First-principles data

| Compound | Space group | Case | Theory | Remark | Highest zone-center phonon frequency [cm-1] | experimental value |
|---|---|---|---|---|---|---|
| CdAg₂SiTe₄ | I4̄2m | - | r²SCAN+rVV10 | without LO-TO splitting | 352 | - |
| PdAc₄O₇ | C2/m | - | r²SCAN | has imaginary modes; without LO-TO splitting | 521 | - |
| Mg2ScSn | P4/mmm | at 2 GPa | PET-OMAD-S (machine-learned potential) | without LO-TO splitting | 277 | - |
| Mo₇La₇O₃₀ | R3̄ | - | r²SCAN+U | without LO-TO splitting | 877 | - |
| NiMoHf₂ | P4/mmm | - | r²SCAN | doubtful: differences from other cells or methods may come from unequal k-meshes, smearings or other settings; without LO-TO splitting | 203 | - |
| Cs₂VO₈P₂ | Pnma | - | r²SCAN+U | without LO-TO splitting | 1254 | - |
| PtSeTe | C2/m | - | r²SCAN+D3(BJ) | without LO-TO splitting | 214 | - |
| Ga₃B₄P₇ | I4̄m2 | at a pressure of 1.5 GPa | GGA-PBEsol | without LO-TO splitting | 719 | - |
| AgBiF4 | Pmn21 | - | PET-MAD-S 1.6 (machine-learned potential) | without LO-TO splitting | 395 | - |
| orthorhombic perovskite neodymium cobaltite | - | - | r²SCAN+U | without LO-TO splitting | 704 | - |
| Cs₄FrHBr₄ | I4/m | +3% [100] uniaxial strain | PET-MAD-S 1.6 (machine-learned potential) | without LO-TO splitting | 392 | - |
| rock-salt PbSe | Fm-3m | - | PBE+D3 | without LO-TO splitting | 53 | zone-centre TO phonon = 44 cm⁻¹ (NaCl type, 77 K) |
| Sn₂Ge₃C | Imm2 | - | GGA-PBEsol | without LO-TO splitting | 619 | - |
| Heusler SnTiRu₂ | - | - | r²SCAN | without LO-TO splitting | 231 | - |
| NbYMg₂O₆ | R3 | lattice fixed to that of Mg₂ScNbO₆ | r²SCAN | without LO-TO splitting | 767 | - |
| HgLaRbBr₆ | P312 | at a pressure of 1 GPa | GGA-PBEsol | without LO-TO splitting | 171 | - |
| PtVTe₄ | P3̄m1 | - | r²SCAN+rVV10 | without LO-TO splitting | 226 | - |
| NiBe | Pm-3m | - | r²SCAN | without LO-TO splitting | 503 | - |
| InFe₂Sc | Fm3̄m | - | SevenNet-0 (machine-learned potential) | without LO-TO splitting | 171 | - |
| C₄H₁₂F₄O₂Se₂Sn₂ | P1̄ | at a pressure of 0.5 GPa | rVV10 | without LO-TO splitting | 3087 | - |
| Heusler InAg₂Dy | - | - | r²SCAN | without LO-TO splitting | 129 | - |
| Pt₃Cr₂ | I4/mmm | - | r²SCAN | doubtful: it relaxed to a cell whose proportions differ from the given one's by over 8%; without LO-TO splitting | 254 | - |
| α-niobium dioxide | I4₁/a | biaxially strained by +1% in the (001) plane, cell otherwise fixed | HSE | without LO-TO splitting | 818 | - |
| PdTaGe | P6̄m2 | - | GGA-PBEsol | without LO-TO splitting | 251 | - |
| cubic pyrochlore yttrium pyrogermanate | - | - | r²SCAN | without LO-TO splitting | 753 | - |
| SnPd₂Hf | Fm3̄m | lattice fixed to that of LiPd₂Sn | PET-OMat-S (machine-learned potential) | without LO-TO splitting | 181 | - |
| In₄NiCoCa₂ | Amm2 | - | GGA-PBEsol | without LO-TO splitting | 195 | - |
| Nb2WMoO8 | Cmmm | - | SevenNet-0 (machine-learned potential) | doubtful: it relaxed to a cell whose proportions differ from the given one's by over 8%; without LO-TO splitting | 549 | - |
| AgAlO2 | P63/mmc | -0.75% biaxial strain in the (11-20) plane | r²SCAN+D3(BJ) | without LO-TO splitting | 827 | unstrained AgAlO2 (3-layer polytype, R-3m): highest zone-centre phonon = 711 cm⁻¹ (powder, Raman) |
| ScSnTe3 | P-31m | - | PET-OMat-S+D3(BJ) (machine-learned potential) | without LO-TO splitting | 230 | - |
| CdScKF₆ | P312 | - | GGA-PBEsol | without LO-TO splitting | 473 | - |
| In₂CuPd₃ | P4/mmm | - | HSE12s | without LO-TO splitting | 173 | - |